Calculated properties

* YBe3N3 (Pm-3n, cubic): HSE calculated band gap 2.50 eV
* brookite-structured TiO2 (001)–Ni (001) interface: r2SCAN+rVV10 (remark: this method failed a lab check: a work of adhesion's change between two substrates) work of separation 1.80 J/m², work of adhesion (at most twice the metal's surface energy) 1.80 J/m², contact angle 113 degrees; vs experiment: Ni on TiO2: work of adhesion = 1.76 J/m² (liquid metal, sessile drop)
* NdB3O6 (C2/c), Zr on Nd's site: r2SCAN with HSE06 band edges (remark: 4f levels left out) transition level above valence band (-2/-3) 6.95 eV, transition level below conduction band (-2/-3) 0.43 eV
* Sc4Ni2CuGa (R-3m, rhombohedral): r²SCAN quadrupole coupling size (Cu) 0.462 MHz, highest NQR line (Cu) 0.231 MHz, field gradient Vzz (Ga) -0.86 ×10²¹ V/m², field gradient's asymmetry (Ga) 0.00, quadrupole coupling size (Ga) 3.57 MHz, highest NQR line (Ga) 1.79 MHz
* KGaH4 (Pnma, orthorhombic), Ga-site Zn (Zn(Ga)), at the chemical potentials of the host's decomposition phases: r2SCAN with HSE06 band edges (remark: further charges may be stable) formation energy with Fermi level at valence band top (charge +1) -1.90 eV, formation energy with Fermi level at valence band top (charge -1) 4.83 eV
* clinopyroxene CoGeO3: r²SCAN largest atomic moment 2.57 μB, magnetisation 0.00 T, lead of parallel spins over the best other order -6 meV per magnetic atom; vs experiment: ordered moment = 4.39 μB (single crystal, for Co, 3 K, single-crystal neutron diffraction)
* SiS (Pnma): r²SCAN net moment 0.00 μB/atom
* Sc3PdGa2 (P4/mmm): r²SCAN volume 18.4 Å³/atom